{"compound": "Ag5AuZn4", "space_group": "C2/m", "method": "r2SCAN meta-GGA", "theoretical band gap with spin-orbit coupling [eV]": 0.00}
{"compound": "AgF₈K₃Rb₄", "space_group": "R-3m, rhombohedral", "method": "HSE06 hybrid DFT", "theoretical band gap with spin-orbit coupling [eV]": 5.25}
{"compound": "Gd₂MgTl", "space_group": "Fm-3m, cubic", "method": "r2SCAN meta-GGA", "theoretical band gap with spin-orbit coupling [eV]": 0.00}
{"compound": "Cd₂Sb₂Yb", "space_group": "P-3m1, trigonal", "method": "r2SCAN+rVV10", "theoretical band gap with spin-orbit coupling [eV]": 0.00}
{"compound": "Au₄Ga₂Sn₅", "space_group": "C2/m, monoclinic", "method": "r2SCAN meta-GGA", "theoretical band gap with spin-orbit coupling [eV]": 0.00}
{"compound": "Ge₂MgPt", "space_group": "Cmcm, orthorhombic", "method": "r2SCAN meta-GGA", "theoretical band gap with spin-orbit coupling [eV]": 0.00}
{"compound": "Li18Zr9AsN17", "space_group": "P3m1", "method": "HSE06 hybrid DFT", "theoretical band gap with spin-orbit coupling [eV]": 2.23}
{"compound": "Sc0.25In0.75NbO4", "space_group": "P2/c", "system": "random alloy", "method": "HSE06 hybrid DFT", "theoretical band gap with spin-orbit coupling [eV]": 4.88, "theoretical least direct gap [eV]": 5.02, "theoretical gap bowing [eV]": 0.62}
{"compound": "AuRh₅Ti₂", "space_group": "Pbam, orthorhombic", "method": "r2SCAN meta-GGA", "theoretical band gap with spin-orbit coupling [eV]": 0.00}
{"compound": "La5GaTe4", "space_group": "I4/m", "method": "HSE06 hybrid DFT", "theoretical band gap with spin-orbit coupling [eV]": 0.00}
{"compound": "Sr2Pt3Zn6", "space_group": "P-62m", "method": "r2SCAN meta-GGA", "theoretical band gap with spin-orbit coupling [eV]": 0.00}
{"compound": "Ca₂Cu₃PtSn₄", "space_group": "P-4m2, tetragonal", "method": "r2SCAN meta-GGA", "theoretical band gap with spin-orbit coupling [eV]": 0.00}
{"compound": "LaLuO3", "space_group": "Ia-3", "system": "random alloy", "method": "HSE06 hybrid DFT", "theoretical band gap with spin-orbit coupling [eV]": 4.83, "expt.": "LaLuO3 (Ia-3): band gap = 5.4 eV (film, photoconductivity threshold)"}
{"compound": "AuS₄Zr₂", "space_group": "Fd-3m, cubic", "method": "HSE06 hybrid DFT", "theoretical band gap with spin-orbit coupling [eV]": 0.00}
{"compound": "AgGa₀.₅In₀.₅O₂", "space_group": "R-3m, rhombohedral", "system": "random alloy", "method": "HSE06 hybrid DFT", "theoretical band gap with spin-orbit coupling [eV]": 1.75, "least direct gap at the points calculated [eV]": 2.87, "theoretical gap bowing [eV]": 0.27}
{"compound": "Au₅InZn₂", "space_group": "Cmmm, orthorhombic", "method": "r2SCAN meta-GGA", "theoretical band gap with spin-orbit coupling [eV]": 0.00}